DFT results

crystal  space group  system  measured  method  remark  result
alpha-Mg  -  (0001) plane strained biaxially by -1.5%  unstrained Mg (P63/mmc): resistivity = 3.78 μΩ cm (single crystal, along c, at normal temperature); unstrained Mg (hcp, P63/mmc): resistivity = 4.5 μΩ cm (in the basal plane, 293 K), electron–phonon coupling constant = 0.29 (tunnelling, proximity tunnel effect)  DFT-PBEsol  -  ab-plane electron-phonon resistivity at 300 K 4.065 μΩ-cm; phonon-limited resistivity along the c axis at 300 K 3.100 μΩ-cm; λe-ph 0.236; electronic mean free path at T = 300 K 26.80 nm
TaHf2C3  P-3m1  on the lattice of TaNb2C3  -  DFT-PBEsol  -  ab-plane electron-phonon resistivity at 300 K 13.92 μΩ-cm; phonon-limited resistivity along the c axis at 300 K 12.16 μΩ-cm; λe-ph 0.392; electronic mean free path at T = 300 K 9.901 nm
D022 HfAl3  -  -  -  DFT-PBEsol  -  ab-plane electron-phonon resistivity at 300 K 9.591 μΩ-cm; phonon-limited resistivity along the c axis at 300 K 10.30 μΩ-cm; λe-ph 0.202; electronic mean free path at T = 300 K 16.36 nm
LuAuSn intermetallic  #186  -  -  DFT-PBEsol  doubtful  ab-plane electron-phonon resistivity at 300 K 26.46 μΩ-cm; phonon-limited resistivity along the c axis at 300 K 76.56 μΩ-cm; λe-ph 0.119; electronic mean free path at T = 300 K 22.45 nm
ε-TiH2  I4/mmm  at 5 GPa  TiH2 (Fm-3m) at ambient pressure: resistivity = 71 μΩ cm (polycrystal, 298 K, AC impedance at 10 Hz)  DFT-PBEsol  -  ab-plane electron-phonon resistivity at 300 K 20.41 μΩ-cm; phonon-limited resistivity along the c axis at 300 K 18.59 μΩ-cm; λe-ph 0.227; electronic mean free path at T = 300 K 8.659 nm
hexagonal MoP  -  -  -  DFT-PBEsol  -  ab-plane electron-phonon resistivity at 300 K 11.49 μΩ-cm; phonon-limited resistivity along the c axis at 300 K 8.298 μΩ-cm; λe-ph 0.266; electronic mean free path at T = 300 K 11.23 nm
B2 ZrRu  Pm-3m  +1.5% biaxial strain in the (001) plane  -  DFT-PBEsol  -  ab-plane electron-phonon resistivity at 300 K 7.145 μΩ-cm; phonon-limited resistivity along the c axis at 300 K 6.821 μΩ-cm; λe-ph 0.176; electronic mean free path at T = 300 K 29.95 nm
AlB2-type NbB2  P6/mmm  -  resistivity = 32 μΩ cm (300 K), resistivity = 12 μΩ cm (295 K, handbook value), electron–phonon coupling constant = 0.36 (polycrystal, by McMillan's formula, McMillan formula from calorimetric Tc and Debye temperature)  DFT-PBEsol  doubtful  ab-plane electron-phonon resistivity at 300 K 8.622 μΩ-cm; phonon-limited resistivity along the c axis at 300 K 8.453 μΩ-cm; λe-ph 0.688
dhcp Au  -  -  Au (Fm-3m): resistivity = 2.35 μΩ cm (DC), electron–phonon coupling constant = 0.13 (femtosecond pump-probe reflectivity); Au (fcc, Fm-3m): resistivity = 2.35 μΩ cm (293 K)  DFT-r2SCAN  -  ab-plane electron-phonon resistivity at 300 K 3.095 μΩ-cm; phonon-limited resistivity along the c axis at 300 K 3.458 μΩ-cm; λe-ph 0.232; electronic mean free path at T = 300 K 27.48 nm
epsilon-HfH2  I4/mmm  -0.8% biaxial strain in the (001) plane  -  DFT-r2SCAN  -  ab-plane electron-phonon resistivity at 300 K 14.69 μΩ-cm; phonon-limited resistivity along the c axis at 300 K 15.02 μΩ-cm; λe-ph 0.249; electronic mean free path at T = 300 K 13.63 nm
Hf2TiN3  P-3m1  -  -  DFT-PBEsol  -  ab-plane electron-phonon resistivity at 300 K 17.77 μΩ-cm; phonon-limited resistivity along the c axis at 300 K 17.07 μΩ-cm; λe-ph 0.721; electronic mean free path at T = 300 K 4.712 nm
hexagonal WC  P-6m2  +2.4% uniaxial strain along [0001], other dimensions held  unstrained WC (P-6m2): resistivity = 19.2 μΩ cm (printed as conductivity)  DFT-r2SCAN  -  ab-plane electron-phonon resistivity at 300 K 16.64 μΩ-cm; phonon-limited resistivity along the c axis at 300 K 10.41 μΩ-cm; λe-ph 0.134; electronic mean free path at T = 300 K 26.47 nm
Ti2CN  #123  -  -  DFT-r2SCAN  -  ab-plane electron-phonon resistivity at 300 K 16.54 μΩ-cm; phonon-limited resistivity along the c axis at 300 K 14.20 μΩ-cm; λe-ph 0.490; electronic mean free path at T = 300 K 6.600 nm
NiAs-type VP  #194  -  -  DFT-PBEsol  -  ab-plane electron-phonon resistivity at 300 K 38.02 μΩ-cm; phonon-limited resistivity along the c axis at 300 K 22.00 μΩ-cm; λe-ph 0.335; electronic mean free path at T = 300 K 5.260 nm
bcc Rb  -  (001) in-plane biaxial strain of +1.6%, no out-of-plane cell relaxation  unstrained Rb (Im-3m): resistivity = 11.54 μΩ cm (273.15 K), resistivity = 12.8 μΩ cm (293 K)  DFT-PBEsol  -  ab-plane electron-phonon resistivity at 300 K 15.99 μΩ-cm; phonon-limited resistivity along the c axis at 300 K 16.61 μΩ-cm; λe-ph 0.189; electronic mean free path at T = 300 K 16.45 nm
B2 LuAu  #221  (001) plane strained biaxially by +1.5%  -  DFT-PBEsol  -  ab-plane electron-phonon resistivity at 300 K 19.26 μΩ-cm; phonon-limited resistivity along the c axis at 300 K 19.81 μΩ-cm; λe-ph 0.467; electronic mean free path at T = 300 K 6.130 nm